* Cu(NO3)2 (P-1): r²SCAN+U+rVV10 volume 12.7 Å3/atom; vs experiment: Cu(NO3)2 (Pmn21): volume 12.92 Å³/atom (diffraction)
* ScZn11Ga (C2/m, no. 12): r²SCAN plasma frequency ω_p 5.64 eV, root-mean-square Fermi velocity 9.03 ×10⁵ m/s, electrical resistivity times electron MFP 14.8 ×10⁻¹⁶ Ω m², lowest plasma frequency ω_p 5.08 eV, ω_p,max 6.59 eV, figure of merit ρλ along the optimal transport axis 11.2 ×10⁻¹⁶ Ω m²
* Cs2NiRh2Se4 (Fmmm, no. 69): r²SCAN+rVV10 magnetization M 0.00 μB/atom
* Sc2NO (001) surface (C2/c, no. 15), 6.7 Å thick film: r²SCAN electronic density of states near the Fermi level (within about 0.2 eV) 0.315 states/eV per atom
* Zn2SnSe4 (I-4, no. 82), T/K = 600: r²SCAN+rVV10 100 × F_cubic/F_harmonic at classical thermal displacements 27, four-phonon scattering as a percentage of all scattering of heat-carrying phonons 17, percentage of lattice thermal conductivity from wave-like tunnelling 4
* La2Co3Ge (R-3m), on the lattice of La2Rh3Ge: GGA-PBEsol electronic density of states near the Fermi level (within about 0.2 eV) 0.909 states/eV per atom
* KBaFe3Co3 (Amm2, no. 38): r²SCAN volume 23.2 Å3/atom
* Ac2Sc2Ge2C (I4/mmm, no. 139): r²SCAN mean atoms-in-molecules (AIM) charge on Ac 1.58 e, mean atoms-in-molecules (AIM) charge on Sc 1.62 e, mean atoms-in-molecules (AIM) charge on Ge -2.10 e, mean atoms-in-molecules (AIM) charge on C -2.19 e
* LiCaAlN2 (P21/c, no. 14): r²SCAN C46 21.1 GPa
* Ba8In6O17 (C2/m): r²SCAN shortest In–O bond length 2.04 Å, shortest Ba–O bond length 2.61 Å
* IrAl3 (P63/mmc, no. 194): r²SCAN shear modulus G 63 GPa, Young's modulus E 169 GPa
* Ag2MgSiS4 (I-4, no. 82), Al_Mg defect: DD-RSH-CAM (remark: further charges may be stable) charge-state transition level (+1/-1) referenced to the VBM 3.48 eV, charge-state transition level (+1/-1) under the CBM 0.15 eV
* Tl3AgTe2 (P21/c, no. 14): r²SCAN+rVV10 formation energy from the elements -0.29 eV/atom; vs experiment: formation enthalpy -147.3 kJ/mol (298 K, EMF)
* ZnInGaTe4 (I-4, no. 82), electrons: r²SCAN + SOC maximum S²σ/τ at 300 K 9.1 ×10¹⁰ W/(m K² s), maximum S²σ/τ at 600 K 31 ×10¹⁰ W/(m K² s), maximum S²σ/τ at 900 K 57 ×10¹⁰ W/(m K² s)
* Te2Se (P63mc, no. 186), under uniaxial strain of +1% in the [1-100] direction: HLE16 calculated band-gap energy 0.69 eV
* W2BeB (Amm2, no. 38): r²SCAN ρ × λ (worst axis) 11.3 ×10⁻¹⁶ Ω m²
* Ag2InAlTe2Se2 (C2, no. 5): r²SCAN+rVV10 mass density 5.56 g/cm^3, formation energy with respect to competing phases 48 meV/atom, atomization energy per atom 3.36 eV/atom
* ZnSnSb2 (I-42d), +2.4% uniaxial strain along [110]: HISS calculated band-gap energy 0.75 eV; vs experiment: unstrained ZnSnSb2 (chalcopyrite, I-42d): band gap 0.4 eV (298 K)
* FrKSe5 (Cm): r²SCAN+rVV10 K 3p orbital occupancy per atom 6.0, band center ε_3p − E_VBM of occupied K states -13.78 eV, Se 4p orbital occupancy per atom 4.4, band center ε_4p − E_VBM of occupied Se states -2.70 eV
* Rb2Eu(CO3)2 (R-3m, no. 166): r²SCAN hole effective mass in the ab plane 44 m0
* CdAl4O7 (C2/c, no. 15): DD-r²SCANH with spin-orbit coupling DD-r²SCANH E_g(min. direct) − E_g(fundamental) 0.00 eV
* BaPt2In2 (I4/mmm, no. 139): r²SCAN ρ × λ (worst axis) 20.0 ×10⁻¹⁶ Ω m²
* AgSb2Te4 (R-3m, no. 166), sheet, layer count 2: rVV10 cleaving energy 0.51 J/m^2
* epsilon-InSe (P-6m2), sheet, 3 layers: r²SCAN+D3(BJ) cleaving energy 0.25 J/m^2
* MgHfNi2 (Immm, no. 71): HISS volume 14.6 Å3/atom
* DyZn2 (Imma, no. 74): r²SCAN C11 156 GPa, C12 36.3 GPa, C13 50.4 GPa, C22 125 GPa, C23 51.2 GPa, C33 111 GPa
* Sr2LuIrO6 (P21/c), (001) surface, ending in 2 O over LuIr: r²SCAN work function 4.03 eV
* zircon-type ScPO4, substitutional Sm impurity at the Sc site, in the growth that favours it most: r²SCAN with HSE06 band edges ΔE_f(q = 0) with the Fermi energy at the VBM 0.79 eV
* CuAuIn2S4 (Fmm2): HSE electronic part of the relative permittivity (ε_el) 6.59, optical index n 2.57, n_max − n_min 0.210, sub-bandgap reflectance 0.193, electronic polarizability α_e 28.4 Å³ per formula unit
* AlGe (P-1): r²SCAN lowest formation energy of an A_B + B_A antisite defect pair 0.82 eV
* Cs2Ag2MgBr6 (R-3m, no. 166): r²SCAN+rVV10 Cs 5p orbital occupancy per atom 6.0, band center ε_5p − E_VBM of occupied Cs states -7.20 eV, Ag 4d orbital occupancy per atom 9.9, band center ε_4d − E_VBM of occupied Ag states -2.50 eV, Br 4p orbital occupancy per atom 5.7, band center ε_4p − E_VBM of occupied Br states -1.74 eV
* RbFeScS3 (Cmcm, no. 63): r²SCAN volume 23.6 Å3/atom